Zn11NiHf in C2/m / DFT (r2SCAN) / C44 89.2 GPa / C55 69.0 GPa / C66 59.9 GPa / C15 -2.6 GPa / C25 0.0 GPa / C35 3.2 GPa
Lu2MoO6 in C2/c, holes / r2SCAN with spin–orbit coupling / 300 K Seebeck coefficient when doped to 1e+18 carriers per cubic centimeter 666 μV K⁻¹ / 300 K Seebeck coefficient when doped to 1e+19 carriers per cubic centimeter 467 μV K⁻¹ / 300 K Seebeck coefficient when doped to 1e+20 carriers per cubic centimeter 266 μV K⁻¹ / 300 K Seebeck coefficient when doped to 1e+21 carriers per cubic centimeter 51 μV K⁻¹
ordered Hf0.5Zr0.5B2 in Pmma, (2+2) SL / DFT (r2SCAN) / intrinsic resistivity at 300 K 5.1 micro-ohm cm
SnCu2Th2(061) in Cmmm / DFT (r2SCAN) / γ_surf 1.26 J m-2
InZn3Zr2 in Fmmm / DFT (r2SCAN) / C11 166 GPa / C12 68.4 GPa / C13 70.8 GPa / C22 213 GPa / C23 57.8 GPa / C33 206 GPa
Co2CaGe2 in Fmmm / DFT (r2SCAN) / density ρ 6.323 g/cc / mean nearest-neighbor separation 2.468 Å / average nearest-neighbor distance around Ca (CN = 16) 3.167 Å
Magnéli phase V5O9 / r2SCAN+U / density ρ 4.67 g/cc
Cr3WV in Cmcm / DFT (r2SCAN) / density of states at the Fermi level 0.39 per eV per atom
Pt2Ni8Ga in C2/m, (110) surface, 3.5 Å film / hybrid DFT (HSE06) / net magnetic moment μ 0.74 Bohr magnetons per atom
ordered Mg0.375Cd0.375Zn0.25O in Amm2, neutral Zn on the Cd site (site 1 of 2), 32 atoms per supercell / DFT (LDA) / calculated largest energy gap near the Fermi level 0.323 eV / calculated gap between the highest occupied and lowest unoccupied levels 0.323 eV
Sr5N2Se2 in C2/m / hybrid DFT (HSE06) / electron band mass 0.27 m_0
BaFeSi4O10 in P4/ncc / r2SCAN+D3 (remark: D3 may have made this false; in its own antiferromagnetic order) / net magnetic moment μ 0.00 Bohr magnetons per atom
Pt2Mn in Immm / DFT (r2SCAN) (remark: not the ground state; without LO-TO splitting) / highest-frequency Γ mode without LO–TO splitting 211 cm-1
GaB2NP2 in P3m1 / SOGGA / polycrystalline shear wave velocity 5.738 km/s / Debye temperature from elastic constants 832.7 K
pyrochlore Bi2Ru2O7(110)/fcc Cu(110), fit 3 / r2SCAN+rVV10 / work of separation W_sep 2.19 J m-2 / closest atomic contact across the interface 1.89 Å
C6H12O in Pc / r2SCAN+rVV10 / shortest H–O distance 0.99 Å / shortest C–H distance 1.09 Å
Zn5La2Ge in Cmcm / DFT (r2SCAN) / reflectance at 450 nm 55 % / reflectance at 550 nm 55 % / reflectance at 633 nm 54 % / reflectance at 650 nm 54 %
InGaAl2N4 in Amm2, -1% biaxial strain in the (001) plane / hybrid DFT (HSE06) / calculated electronic band gap 2.91 eV
Mn(SO4)(OH)·2H2O in P2_1/c / r2SCAN+U+rVV10 / me*[010] 0.82 m_0 / me* at 3° from a 2.9 m_0 / electron effective mass me* at 3° from the (001) normal 40 m_0
WB2 on AlSb(001) / r2SCAN with HSE06 band edges (remark: this method failed its lab check) / ΦBn 0.89 eV / ΦBp 0.68 eV
Zn17MgLa in R3m / DFT (r2SCAN) / average QTAIM atomic volume of La 21.6 Å3 / average QTAIM atomic volume of Mg 7.7 Å3 / average QTAIM atomic volume of Zn 16.0 Å3
Zn3IrBa in Pm-3m / DFT (r2SCAN) / calculated electronic band gap 0.00 eV
Ba2SiO4 (barium orthosilicate) in P2_1/m / DFT (LDA) / electron band mass 0.45 m_0
rock-salt germanium selenide / PBEsol+SOC / atomic volume 21.6 A^3/atom; vs experimental value: GeSe (Pnma): volume 22.57 Å³/atom (diffraction)
low cristobalite (silica), +2.25% [001]/[100] shear strain / HSE06+BSE / binding energy Eb of the lowest-energy direct exciton 1.260 eV / n at 589 nm including e–h interaction 1.524; vs experimental value: unstrained SiO2 (low-cristobalite, P41212): refractive index 1.484 (at 589 nm, 298 K, synthetic, mean index, white light, immersion); unstrained SiO2 (α-quartz, P3121): exciton binding energy 0.6 eV (single crystal, approximate, absorption edge minus first exciton peak)
Y2MgS3 in P-3m1 / PET-OMat-S (machine-learned potential) (remark: without LO-TO splitting) / highest-frequency Γ mode without LO–TO splitting 335 cm-1
MnMoVTi in F-43m / DFT (r2SCAN) / atomic volume 14.4 A^3/atom
Mg2HgZnTe4 in R3m / r2SCANh / calculated electronic band gap 1.62 eV
Fr3Mn2I8 in R-3m / hybrid DFT (HSE06) / maximum absolute local magnetic moment on Mn (atomic-sphere integration) 4.40 Bohr magnetons
GaNi2Sc3 in P4/mmm / DFT (r2SCAN) / magnitude of e²qQ/h at the Ga site 15.6 MHz / highest nuclear quadrupole resonance frequency of gallium 7.78 MHz
rhombohedral bismuth ferrite in R3c / PBE0 / bulk modulus B 97 GPa; vs experimental value: bulk modulus 100 GPa (powder, synchrotron XRD in a diamond anvil cell at room temperature)
Pu3InK4O12 in I4/mmm / DFT (r2SCAN) / shortest Pu–O distance 1.98 Å / shortest In–O distance 2.18 Å / shortest K–O distance 2.98 Å